First-principles data

When rhombohedral Tl₂Ca₈O₉ (space group R-3m, #166) is calculated with r2SCAN, the theoretical density is 5.00 g/cm^3, the formation energy ΔE_cp relative to the most competing phases is 2 meV per atom and the cohesive energy is 5.26 eV/atom.

When Nb2AlC MAX phase (space group P63/mmc) is calculated with PBEsol, the room-temperature resistivity is 16 μΩ-cm. In the lab, it shows a resistivity of 39 μΩ cm (211 MAX phase, 300 K).

We ran LDA on NiAs-type PtSn (space group P63/mmc) (at 2 GPa) (remark: without LO-TO splitting) and found that its highest Γ-point phonon frequency is 202 cm⁻¹.

When trigonal Ti₃C₂Cl₂ (space group P-3m1, #164) is calculated with r2SCAN+rVV10, the smallest eigenvalue of the plasma frequency tensor is 0.34 eV.

When In (space group I4/mmm) (+2.4% uniaxial strain along [100], other dimensions held) is calculated with PBE+D3 (remark: doubtful), the strain-induced change in total energy is 1.731 meV per atom.

When MoNiP (space group P-62m) (double counting: fixed, kelvin: 600) is calculated with PBEsol+DMFT at 600 K with a fixed double counting, paramagnetic, the energy gap from paramagnetic DMFT is 0.0 eV, the ratio of the DMFT effective mass to the band mass is 1.2, the DMFT Sommerfeld coefficient C_el/T per formula unit is 6.8 mJ/(mol K²), the maximum persistent local magnetic moment along one axis in the paramagnetic state (DMFT) is 0.2 μ_B and the maximum instantaneous local moment along a single axis (DMFT) is 1.76 μ_B. In the lab, MoNiP (Fe2P type, P-62m) shows a band gap of 0 eV (a metal, no gap).

We ran B3LYP-D3(BJ) energies with OrbMol vibrations in transition-state theory on B(SMe)3, 250 °C and found that its decimal logarithm of the selectivity in favour of oxide is -0.24.

We ran r2SCAN on orthorhombic KLi₂NbO₄ (space group Ama2, #40) and found that its theoretical density is 3.10 g/cm^3, its formation energy ΔE_cp relative to the most competing phases is 8 meV per atom and its cohesive energy is 5.26 eV/atom.

We ran r2SCAN on tetragonal BaSr₂Zr₂O₇ (space group I4/mmm, #139) and found that its theoretical min. direct gap is 3.87 eV.

We ran r2SCAN+D4 on the (11-20) surface of rhombohedral Li₄CaMgSi₂ (space group R3m, #160) (4.5 Å film) and found that its theoretical energy gap is 0.2 eV.

We ran LDA on CuAu-ordered GaP₀.₅As₀.₅ (space group P-4m2, #115) (-1% biaxial strain in the (001) plane) and found that its theoretical minimum direct energy gap is 0.949 eV. When GaP0.5As0.5 (alloy, F-43m) is measured, the smallest direct gap is 2.04 eV (polycrystal, 1e+17 carriers per cm³, 300 K, electroreflectance).

We ran LAK on tetragonal Sr₂CaNSb (space group P4/mmm, #123) and found that its theoretical energy gap is 0.4 eV.

We ran r2SCAN on LiY2CuSn2 (space group P3m1) and found that its modulus of elasticity in shear is 51.5 GPa and its Young's modulus E is 124 GPa.

When tetragonal Ra₂MgCl₆ (space group I4/m, #87) is calculated with r2SCAN+rVV10, the theoretical density is 4.83 g/cm^3 and the cohesive energy is 4.17 eV/atom.

We ran PBE on the (11-20) surface of WTiC2 (space group P-6m2) (3.6 Å film) (remark: doubtful: the k-mesh, or the interpolation on it, may be too coarse) and found that its density of states within about 0.2 eV of the Fermi energy is 0.632 states/eV per atom.

We ran r2SCAN on tetragonal BaB₂Se₄ (space group I422, #97) (temperature: 300) and found that its maximum directional lattice thermal conductivity at room temperature from the Boltzmann transport equation with r2SCAN is 10.29 W/m-K, its isotropic average of the lattice thermal conductivity tensor at room temperature without isotopic disorder (phonon Boltzmann equation, r2SCAN meta-GGA) is 4.90 W/m-K, its τ_4ph⁻¹/τ_tot⁻¹ for heat-carrying modes (r2SCAN-BTE, T = 300 K) is 7 % and its cutoff MFP giving half of the total lattice thermal conductivity at room temperature by the BTE with the r2SCAN meta-GGA is 22.5 nm.

When rhombohedral CePa₂O₇ (space group R-3m, #166) is calculated with r2SCAN+U, the modulus of elasticity in shear is 70.5 GPa and the Young's modulus E is 190 GPa.

We ran PBE on hexagonal close-packed Lu (at 8 GPa) and found that its lowest ω_opt(Γ) (< 0 if imaginary) is 78.72 cm⁻¹.

We ran r2SCAN+D4 on monoclinic C₂H₃NCl₄ (space group P2₁/m, #11) and found that its theoretical density is 1.71 g/cm^3.

When trigonal RbScMo₂O₈ (space group P-3m1, #164) is calculated with r2SCAN, the E_f is -2.6 eV/atom.

We ran r2SCAN+rVV10 on tetragonal ThP₂Se₆ (space group P4₂/m, #84) and found that its theoretical density is 4.89 g/cm^3, its formation energy ΔE_cp relative to the most competing phases is -36 meV per atom and its cohesive energy is 4.07 eV/atom.

When TlF (space group Pm-3m) is calculated with r2SCAN, the theoretical density is 9.79 g/cm^3 and the cohesive energy is 3.25 eV/atom. As measured, TlF (Pbcm) has a density of 8.36 g/cm³ (293 K) and a cohesive energy of 582 kJ/mol (heats of formation).

We ran SevenNet-l3i5 (machine-learned potential) on TaIrCo2 (space group P4/mmm) and found that its lowest ω_opt(Γ) (< 0 if imaginary) is 55.90 cm⁻¹.

When monoclinic K₂LaV₂O₇ (space group P2₁/m, #11) is calculated with PBE+U, the length of lattice vector a is 5.523 Å, the unit-cell edge length b is 5.515 Å, the lattice constant c is 11.01 Å and the β (conventional cell) is 104.5 °.

We ran r2SCAN on tetragonal SrCu₂(BO₃)₂ (space group I-42m, #121) and found that its largest atomic magnetic moment is 0.65 μ_B, its magnetization is 0.00 T and its energy of the lowest non-ferromagnetic order relative to the ferromagnetic state is -16 meV per magnetic atom.

We ran r2SCAN+rVV10 on orthorhombic Si(OH)F₃ (space group C222₁, #20) and found that its formation energy ΔE_cp relative to the most competing phases is 24 meV per atom.

When AlB2N2P (space group I-4m2) (+2.4% biaxial strain in the (001) plane, other dimensions held) is calculated with PBEsol, the orientationally averaged effective hole mass (harmonic average) is 0.396 m₀, the strain-induced change in total energy is 15.88 meV per atom and the average in-plane normal stress (+ tensile, − compressive) is 10.95 GPa.

We ran PET-OMAD-S (machine-learned potential) on hexagonal SrAuSb (space group P6₃/mmc, #194) and found that its volume per atom is 27 Å^3/atom. In experiments on it, the volume is 27.40 Å³/atom (diffraction).

When NiCuAl3 (space group P3m1) is calculated with r2SCAN, the lowest ω_opt(Γ) (< 0 if imaginary) is 170.3 cm⁻¹.

When tetragonal AgSn₂SbTe₄ (space group P4/mmm, #123) is calculated with r2SCAN+rVV10, the theoretical density is 6.87 g/cm^3, the formation energy ΔE_cp relative to the most competing phases is 51 meV per atom, the cohesive energy is 3.02 eV/atom and the electronic DOS g(E_F) is 0.19 per eV per atom.

We ran PBEsol on cubic HfTiSi (space group F-43m, #216) and found that its theoretical density is 7.022 g/cm^3, its average nearest-neighbor distance is 2.694 Å, its length of lattice vector a is 6.220 Å and its mean bond length between the Ti site and its 8 nearest neighbours is 2.694 Å.

When MnB4O6N (space group I-4m2) is calculated with r2SCAN, the B_0 is 261 GPa.